Computed values

1. infinite-layer CaCuO2(100) surface, top layer CaO, then CuO, from the bulk band edges: r2SCAN conduction band minimum below the vacuum level 3.1 eV
2. La3PdGa5O14 (space group P321): r2SCAN powder d_eff 2.53 pm/V, maximum SHG coefficient d for parallel pump and harmonic polarizations 3.66 pm/V, Miller's rule coefficient Δ 0.074 pm/V
3. Mg2SnO4 (space group #12), +1.5% uniaxial strain along [100]: r2SCAN hole eff. mass (directional harmonic avg.) 2.233 m_e, E_strain 1.273 meV/atom, applied uniaxial stress (σ > 0 for tension) 2.647 GPa
4. Ag2PbTe3 (space group #44): r2SCAN+rVV10 formation energy from the elements -0.1 eV atom⁻¹
5. Li2BeSiTe4 (space group #82), at 600 K: r2SCAN+rVV10 κ_ph 2.7 W/mK, lattice contribution to thermal conductivity in the isotopically pure limit 2.7 W/mK, lattice contribution to the thermal conductivity with 100 nm grains 1.8 W/mK, lattice thermal diffusivity (D_lat) 1.8 mm²/s, constant-volume volumetric heat capacity ρc_v 1.48 MJ/(m³ K), heat-capacity-weighted phonon–phonon linewidth in per cent of frequency 5.7
6. Sr4IrO6 (space group R-3c), Ni substituting for Ir, 1 in 4: r2SCAN unit-cell edge length a 9.710 Å, lattice parameter c 11.84 Å, ⟨d_NN⟩ (dopant site, 6-fold coordination) 1.954 Å, volumetric strain based on volume per atom -0.898 %
7. BaPdGaSi2 (space group #107): WC formation energy from the elements -0.6 eV atom⁻¹
8. BaV3O8 (space group P-1): r2SCAN+U VB effective density of states at 300 K 7.7e+20 per cm³, spacing between the uppermost valence band and the next one of like spin 1.20 eV, energy offset to the valence-band maximum of the other spin channel 1.28 eV
9. CsLiZnSe2 (space group #119): AFQMC atomization energy per atom 3.081 eV atom⁻¹
10. Cu2CdSiTe2S2 (space group #42), substitutional P impurity at the Si site (PSi), in the growth that favours it most: r2SCAN with HSE06 band edges defect formation energy of the +1 charge state for E_F at the valence band edge 1.20 eV, defect formation energy of the 0 charge state for E_F at the valence band edge 1.96 eV, defect formation energy of the -1 charge state for E_F at the valence band edge 2.80 eV
11. Sr2Bi2O2Te3 (space group C2/m), (010) surface, 8.5 Å film: HSE06 valence band maximum below the vacuum level 4.6 eV
12. CsSmO2 (space group P63/mmc): r2SCAN atomic volume 20 Å³ per atom; vs lab value: volume 19.49 Å³/atom (diffraction)
13. Ti2VIr (space group #123): r2SCAN shortest Ti–Ir bond length 2.69 Å, shortest Ti–V bond length 2.70 Å
14. RbTlS5 (space group Cm): r2SCAN+rVV10 energy above hull (E_hull) 19 meV/atom, atomization energy per atom 3.10 eV atom⁻¹, crystallographic density D_x 3.94 g cm⁻³, formation energy per atom including spin-orbit coupling -0.432 eV atom⁻¹
15. LaYTeO6 (space group P-31c): r2SCAN energy above hull (E_hull) 81 meV/atom, atomization energy per atom 5.72 eV atom⁻¹, crystallographic density D_x 5.58 g cm⁻³, formation energy per atom including spin-orbit coupling -2.676 eV atom⁻¹
16. NbRhGe (space group Pnma): r2SCAN elastic constant C11 322 GPa, elastic constant C12 177 GPa, elastic constant C13 142 GPa, elastic constant C22 304 GPa, elastic constant C23 176 GPa, elastic constant C33 380 GPa
17. Ti4Co3Cu (space group #47): r2SCAN (remark: metallic, and in good metals electrons carry most of the heat) B/G 2.06, speed of sound (longitudinal) 6.16 km/s, sound velocity v_T (shear mode) 3.35 km/s, mean acoustic wave velocity 3.74 km/s, characteristic Debye temperature Θ 466 K, κ_ph,min 1.3 W/mK
18. Ca2Au2In (space group #127): r2SCAN lightness (L*) 81, a* value 2, CIELAB b* (+ yellow, − blue) 4, colour coordinate C* (CIELAB) 4
19. C30H24Mo4N6Ni2O14 (space group #2): HSE06 calculated energy band gap 3.4 eV
20. Al3PAs2 (space group #156), on the lattice of Al3PSb2: evGW0@PBEsol calculated energy band gap 1.8 eV
21. Sr4PtAg (space group P4/mmm): r2SCAN absorption cross section per unit volume of a small sphere in water from 400 to 700 nm 54 μm²/μm³, absorption cross section per unit volume of a small sphere in water from 700 to 1350 nm 5.8 μm²/μm³
22. Cr2Pd8As (space group #71): r2SCAN atomic volume 15 Å³ per atom
23. Y3Mg2Cu7 (space group #166): r2SCAN calculated energy band gap 0.0 eV
24. YNiRh2 (space group #166): r2SCAN hyperbolic bandwidth 0.00 eV, average interband dielectric loss factor ε″ over the 800–2500 nm band 66
25. Mo2Ga2Al7 (space group #12): r2SCAN 4d-projected local density of states at the Fermi level per eV per molybdenum atom 0.58, 4s-projected local density of states at the Fermi level per eV per gallium atom 0.023, 4p-projected local density of states at the Fermi level per eV per gallium atom 0.19, 3p-projected local density of states at the Fermi level per eV per aluminum atom 0.13
26. HfAuF6 (space group #148): SevenNet-0 (machine-learned potential) elastic stiffness constant C11 -10.94 GPa, elastic stiffness constant C12 23.97 GPa, elastic stiffness constant C13 8.02 GPa, elastic stiffness constant C33 17.02 GPa, elastic stiffness constant C44 -43.06 GPa
27. TiSn3NbS10 (space group P3m1), neutral S vacancy (site 8 of 10), 45-atom cell, from the pure elements: HSE06+D3(BJ) (remark: doubtful: it includes the strain energy of another functional's geometry) formation energy 2.7 eV
28. Al2AsP (space group P-4m2), neutral As vacancy, As-rich: r2SCAN E_f (unrelaxed) 4.75 eV, Δμ_tot 1 μ_B
29. Se2S (space group #5), temperature: 900, bands: hse06, carriers: electrons, doping: 19: phonons at Γ and the response to a field (r2SCAN) AMSET input static dielectric constant ε_0 6.9, effective polar phonon frequency in energy units 19 meV
30. orthorhombic LiInS2: r2SCAN (remark: signs depend on the cell's orientation) second harmonic generation (SHG) coefficient d33 10.8 pm/V, second harmonic generation (SHG) coefficient d31 -4.91 pm/V, second harmonic generation (SHG) coefficient d32 -4.43 pm/V
31. KPdScCl6 (space group #149): r2SCAN+rVV10 energy above hull (E_hull) 45 meV/atom, atomization energy per atom 3.78 eV atom⁻¹, crystallographic density D_x 2.73 g cm⁻³
32. CoAg4Cu3 (space group #156): PBEsol near-Fermi-level density of states (DOS, window half-width ≈ 0.4 eV) 0.509 states/eV per atom, spin polarization ratio near the Fermi energy -42.07 %, maximum local spin moment 1.773 μ_B